Task: estimate the r²SCAN+rVV10 with HSE06 band edges result for P-31m Ta2N(11-2-1) on P-6m2 InSe(0001) (remark: this method failed a lab check: a barrier's change between two metals on one substrate).
Answer: electron Schottky barrier 0.68 eV and hole Schottky barrier 0.43 eV

Q: What does r²SCAN+rVV10 give for Bi1 O2 (C2/c, monoclinic)?
A: The volume per atom is 14.0 Å³/atom.
Experimentally, Bi1 O2 (C2/c) has a volume of 13.98 Å³/atom (diffraction).

Q: What does r²SCAN+rVV10 give for a small electron polaron in stannite Cu$_{2}$CdSiTe$_{4}$ (I$\bar{4}$2m, tetragonal) (remark: no self-trapped carrier was found)?
A: The energy gain upon self-trapping is 0.00 eV.

Q: What does DFT-r2SCAN give for Co2 Ga3 V1 (P4/mmm, tetragonal)?
A: The interband imaginary permittivity ε″ at 0.5 eV is 27, the interband imaginary permittivity ε″ at 0.75 eV is 31, the interband imaginary permittivity ε″ at 1 eV is 39, the interband imaginary permittivity ε″ at 1.25 eV is 43, the interband imaginary permittivity ε″ at 1.5 eV is 34 and the interband imaginary permittivity ε″ at 2 eV is 24.

Q: What does DFT-r2SCAN give for Ca1 Mg6 Zr1 (P$\bar{6}$m2, hexagonal)?
A: The position of the reflectivity dip is 620 nm and the reflectivity at the dip is 53 %.

Q: What does DFT-HSE06 give for B4 H16 K1 Y1 (Cmcm, orthorhombic)?
A: The theoretical band gap E$_{g}$ is 7.32 eV.

Task: estimate the DFT-r2SCAN result for Ir3 Ti2 V1 (Pmmm, orthorhombic).
Answer: mean Bader effective charge Q$_{B}$ of Ti 1.52 e, mean Bader effective charge Q$_{B}$ of V 1.26 e and mean Bader effective charge Q$_{B}$ of Ir -1.43 e

Task: estimate the DFT-r2SCAN result for Cs1 N7 P4 (Pnma, orthorhombic).
Answer: u$_{rms}$(Cs) along a at 298 K 0.085 angstrom, u$_{rms}$(Cs) along b at 298 K 0.082 angstrom, root mean square atomic displacement (Cs, ∥ c, 298 K) 0.088 angstrom, u$_{rms}$(P) along a at 298 K 0.053 angstrom, u$_{rms}$(P) along b at 298 K 0.052 angstrom and root mean square atomic displacement (P, ∥ c, 298 K) 0.051 angstrom

Q: What does DFT-r2SCAN give for MgAgAu2 (I-4m2)?
A: The mean Bader effective charge Q$_{B}$ of Mg is 1.63 e, the mean Bader effective charge Q$_{B}$ of Ag is -0.12 e and the mean Bader effective charge Q$_{B}$ of Au is -0.75 e.

Task: estimate the DFT-r2SCAN result for Pd3 Ti1 Zn2 (P4/mmm, tetragonal).
Answer: average QTAIM atomic volume of Ti 10.6 Å3, average QTAIM atomic volume of Pd 17.8 Å3 and average QTAIM atomic volume of Zn 11.3 Å3

Q: What does DFT-r2SCAN give for Ca1 Cu2 Ga2 Mg1 (P$\bar{3}$m1, trigonal)?
A: The real part of the dielectric function at 633 nm is -9.2 and the imaginary part of the dielectric constant at a wavelength of 633 nm is 18.

Q: What does r²SCAN with the coupling to phonons give for Hf4PdAg (P4/mmm)?
A: The r2SCAN Sommerfeld coefficient is 13.57 mJ/(mol K²).

Task: estimate the r²SCAN+SOC result for a Bi-on-Sn substitution in La3 O3 Sn1 (C2/m, monoclinic) (site fraction 1/4) (remark: doubtful: the average over energy may be far from the value at the Fermi level itself, and can even change the other way).
Answer: average DOS within approximately ±0.4 eV of the Fermi level 0.198 states/eV per atom

Task: estimate the DFT-PBEsol result for Br1 H1 In1 (Immm, orthorhombic).
Answer: average ε$_{∞}$ 5.457 and isotropically averaged refractive index n(λ → ∞) 2.336

Task: estimate the r²SCAN+U result for Cr1 La1 O6 Te1 (P$\bar{3}$1c, trigonal).
Answer: hull distance 0.0 meV per atom, D$_{calc}$ 5.70 g/cc and ΔH$_{f}$ (incl. SOC) -2.398 eV atom⁻¹

Task: estimate the DFT-r2SCAN result for Nb2 Pt3 Ta1 (Pmma, orthorhombic).
Answer: resistivity × MFP, worst axis 26.4 ×10⁻¹⁶ Ω m²

Q: What does r²SCAN+rVV10 give for Mo1 Pt2 S12 Ti2 W1 (C2, monoclinic)?
A: The net magnetization is 0.14 Bohr magnetons per atom.

Task: estimate the r²SCAN+U result for Ni1 Np1 O6 Tb1 (P$\bar{3}$1c, trigonal).
Answer: nearest-neighbour Np–O distance 2.01 angstrom, nearest-neighbour Ni–O distance 2.06 angstrom and nearest-neighbour Tb–O distance 2.30 angstrom

Task: estimate the HSE12s result for Co3 Ni1 Pd4 (Pmm2, orthorhombic) (under uniaxial strain of -1% in the [010] direction).
Answer: theoretical band gap E$_{g}$ 0.00 eV

Q: What does r²SCAN+U give for Cu1 Fe3 O6 (Ia$\bar{3}$, cubic)?
A: The volume per atom is 10.3 Å³/atom.

Q: What does r²SCAN+rVV10 with HSE06 band edges give for a D03 LaMg$_{3}$ (111)/hexagonal BN (0001) Schottky contact (remark: this method failed a lab check: a barrier's change between two metals on one substrate)?
A: The electron Schottky barrier is 0.813 eV and the hole Schottky barrier is 4.70 eV.

Task: estimate the r²SCAN+U result for Zn2NpO2(PO4)2 (C2/m).
Answer: spontaneous magnetization 0.061 T

Q: What does r²SCAN+rVV10 give for the Mössbauer hyperfine parameters of 121Sb in Ba5 O2 Sb2 (C2/m, monoclinic)?
A: The δ$_{IS}$ (Sb, rel. to InSb) is 1.02 mm/s, the Sb quadrupole coupling constant is -0.87 mm/s, the antimony electric field gradient (V$_{zz}$) is 1.99 ×10²¹ V/m² and the antimony electric field gradient (EFG) asymmetry parameter is 0.29.

Q: What does DFT-r2SCAN give for ScNbFe4 (F-43m)?
A: The Sc-3d N(E$_{F}$) per eV per Sc atom is 0.52, the Nb-4d N(E$_{F}$) per eV per Nb atom is 0.87 and the Fe-3d N(E$_{F}$) per eV per Fe atom is 0.48.

Q: What does DFT-r2SCAN give for MgPd2PtO6 (Cmmm)?
A: The modulus of hydrostatic compression is 194 GPa.

Task: estimate the r²SCAN+U result for Fr2CoO3 (Cmcm).
Answer: E(VB) − E(VB−1) in the spin channel of the valence-band maximum 0.00 eV

Task: estimate the DFT-r2SCAN result for O5 Sb2 Sr2 (Pnma, orthorhombic).
Answer: elastic stiffness C44 32.2 GPa, elastic stiffness C55 15.6 GPa and elastic stiffness C66 28.7 GPa

Q: What does DFT-r2SCAN give for CaSeO4 (Cmce) (at 300 K)?
A: The median mean free path of heat carriers is 18 nm, the median v$_{g}$ (heat carriers) is 2.9 km s⁻¹ and the κ-weighted median phonon relaxation time is 5.7 ps.

Q: What does DFT-r2SCAN give for F6 K2 Rb1 Tl1 (P2$_{1}$/c, monoclinic)?
A: The magnitude of the K quadrupole coupling constant is 2.48 MHz, the K NQR frequency ν$_{NQR}$ (highest line) is 1.43 MHz, the thallium electric field gradient (V$_{zz}$) is 4.83 ×10²¹ V/m² and the thallium electric field gradient (EFG) asymmetry parameter is 0.72.

Q: What does DFT-r2SCAN give for the As6 Hf4 O24 Sr1 (01$\bar{1}$2) surface (R$\bar{3}$, rhombohedral) (outermost layer As, subsurface O)?
A: The surface energy σ is 1.46 J m⁻².

Task: estimate the DFT-r2SCAN result for the Ba2 O4 Sc1 (001) surface (I4/mmm, tetragonal) (outermost layer O, subsurface Ba).
Answer: work function 4.06 eV

Q: What does DFT-r2SCAN give for Ca5 Pd1 (Pmma, orthorhombic)?
A: The volume per atom is 35.5 Å³/atom.